According to DFT-r2SCAN, tetragonal LiBeP (P4/nmm) has an average energy of the polar longitudinal-optic modes of 54 meV.
At the r2SCAN+rVV10 level, LaNbO4 (110) with a trigonal SiO2 (10-11) overlayer, lattice match 2 shows a minimum interfacial distance of 1.61 Å.
At the DFT-PBEsol level, a tungsten-for-aluminum substitution (W_Al) in cubic FeAl (Pm-3m) (1 in every 16 substituted) (remark: doubtful) shows a total magnetic moment per cell of 8.383 μB.
At the DFT-r2SCAN level, tetragonal Cs2CuHgF6 (I4/mmm) shows a magnetization of 0.066 T.
At the r2SCAN+rVV10 level, monoclinic La6InTe5 (C2/m) shows a modulus of rigidity of 28.5 GPa, a Young modulus of 73.2 GPa, a Poisson ratio (ν) of 0.28, a calculated density of 6.42 g/cm³, a bulk modulus under hydrostatic loading of 56.2 GPa and a universal anisotropic index of 3.0.
According to DFT-HSE06, trigonal ordered AlAs0.25Sb0.75(11-20) (P3m1) (10.6 Å thick layer) has a calculated VBM–CBM gap of 1.7 eV.
At the DFT-r2SCAN level, Sc4Mg3In (I4/mmm) shows an interband ε_2 at 0.5 eV of 45, an interband ε_2 at 0.75 eV of 25, an interband ε_2 at 1 eV of 23, an interband ε_2 at 1.25 eV of 25, an interband ε_2 at 1.5 eV of 24 and an interband ε_2 at 2 eV of 18.
At the DFT-r2SCAN level, orthorhombic Zr2PdPt5 (Pbam) shows an unscreened plasma energy of the conduction electrons of 2.38 eV, a lowest plasmon frequency of 12.84 eV, an α_s (opaque sample) of 43 %, a daylight transmission at 10 nm thickness of 11 %, an energy width ΔE of the hyperbolic window of 0.00 eV and an average interband ε₂ between 800 and 2500 nm of 11.
According to DFT-HSE06, orthorhombic Ta2VB4 (Immm) has a lowest ω_opt(Γ) (< 0 if imaginary) of 161.5 cm-1.
According to M05-2X, triclinic ordered KInI0.5Br2.5 (P1) has a calculated E_g (direct) of 4.144 eV.
According to r2SCAN with HSE06 band edges, monoclinic Lu6Ge4O17 (P2/c) has a p-type limit of E_F − E_V of 0.92 eV and an n-type doping limit (E_CBM − E_F) of 1.13 eV.
At the DFT-r2SCAN level, tetragonal Y8Si5As (I-4) shows an E_f of -0.9 eV/atom.
At the r2SCAN+rVV10 level, Bi6MnTe10 (R-3m) shows a Bi 6s orbital occupancy per atom of 2.0, a band center ε_6s − E_VBM of occupied Bi states of -10.94 eV, a Bi 6p orbital occupancy per atom of 2.6, a Mn 3d orbital occupancy per atom of 5.3, a band center ε_3d − E_VBM of occupied Mn states of -3.47 eV and a Te 5s orbital occupancy per atom of 1.9.
At the DFT-r2SCAN level, monoclinic Co4RhS8 (C2/m) shows an average partial charge on cobalt by Bader partitioning of 0.79 e, an average partial charge on rhodium by Bader partitioning of 0.58 e and an average partial charge on sulfur by Bader partitioning of -0.47 e.
According to DFT-PBEsol, Zr4Co2In5 (P2/m) has a total magnetic moment per atom of 0.0 μB per atom.
At the DFT-r2SCAN level, orthorhombic BaCuSi2As3 (Pnma) shows a ΔE_hull of 2 meV/atom, a cohesion energy of 3.92 eV/atom and a calculated density of 4.94 g/cm³.
At the DFT-r2SCAN level, tetragonal EuAg2Si2 (I4/mmm) shows a mean atomic volume of 19 Å3/atom. Experiment gives it a volume of 19.37 Å³/atom (diffraction).
According to mTASK, rhombohedral NaLi2Rh3S6 (R-3) (+0.8% [0001] uniaxial strain) has an effective mass of electrons of 0.67 m_0.
According to DFT-r2SCAN, monoclinic PtSc6Se5 (C2/m) has a 46 component of the elastic stiffness tensor in Voigt notation of 11.2 GPa.
According to r2SCAN+rVV10 shifted to the HSE06 gap, orthorhombic Cs4AuBr3 (Cmmm) has a refractive index n (λ → ∞) of 1.75, an optical dielectric constant of 3.07, a refractive index n (λ = 589 nm) of 1.81, an optical anisotropy Δn in the long-wavelength limit of 0.002, a double refraction for 589 nm light of 0.005 and an Abbe's number of 18.
According to r2SCAN+U+rVV10, rhombohedral NiBr2 (R-3m) has a 11 component of the elastic stiffness tensor in Voigt notation of 91.0 GPa, a 12 component of the elastic stiffness tensor in Voigt notation of 25.2 GPa, a 13 component of the elastic stiffness tensor in Voigt notation of 8.7 GPa, a 33 component of the elastic stiffness tensor in Voigt notation of 29.3 GPa, a 44 component of the elastic stiffness tensor in Voigt notation of 6.9 GPa and a 14 component of the elastic stiffness tensor in Voigt notation of -1.9 GPa.
At the r2SCAN+rVV10 level, triclinic C14H11F2N3S (P-1) shows a hole effective mass at 5° from the b axis of 21 m_0 and a hole effective mass m_h* at 8° from the (100) normal of 30 m_0.
At the PBEsol+DMFT level, rock-salt NbC (Fm-3m) (+5.4% shear strain between [110] and [001]) shows a largest screened d-shell local moment in the paramagnetic phase of 0.015 μB, a maximum instantaneous local moment of a d shell of 1.654 μB and a mass enhancement m*/m of 1.057.
According to HSE06 with spin–orbit coupling, CB electrons in tetragonal Zr2FePdSb2 (I-42d) has a Seebeck coefficient at 300 K and a carrier concentration of 1e+18 cm⁻³ of -525 μV/K, a Seebeck coefficient at 300 K and a carrier concentration of 1e+19 cm⁻³ of -329 μV/K, a Seebeck coefficient at 300 K and a carrier concentration of 1e+20 cm⁻³ of -151 μV/K and a Seebeck coefficient at 300 K and a carrier concentration of 1e+21 cm⁻³ of -48 μV/K.
According to r2SCAN+U, the (010) surface of Ti2VO4 (C2/c) (on: cation) has an E_ads(CO) on a metal or metalloid ion of -1.72 eV.
According to r2SCAN+rVV10, monoclinic KBeCl3 (C2/m) has a bulk modulus of 19 GPa.
At the DFT-r2SCAN level, cubic NiSb3(211) (Im-3) (terminated by half a layer of Sb, with Ni2Sb4, Sb, 2 Sb and Ni2Sb2 beneath) shows a workfunction of 4.5 eV.
According to HSE06+BSE, monoclinic RbSnInBr4Cl2 (C2) (-2.4% (001) biaxial strain) has a binding energy E_b of the lowest-energy direct exciton of 1.198 eV.
According to r2SCAN+rVV10, triclinic AgBiP2S6 (P-1) (remark: without LO-TO splitting) has a highest-frequency Γ mode without LO–TO splitting of 595 cm-1.
At the r2SCAN+rVV10 level, monoclinic NH4ZrF5·H2O (P21/c) shows an effective mass of electrons of 35.00 m_0.
At the DFT-r2SCAN level, AuNiO2 (C2/c) (on the lattice of AgNiO2) shows a calculated VBM–CBM gap of 0.0 eV.
According to DFT-r2SCAN, Ti substituting for Cr (8-fold site) in Cr5BSi3 (P63/mcm) (1 in 20) (remark: doubtful) has a substitution energy of -0.3 eV.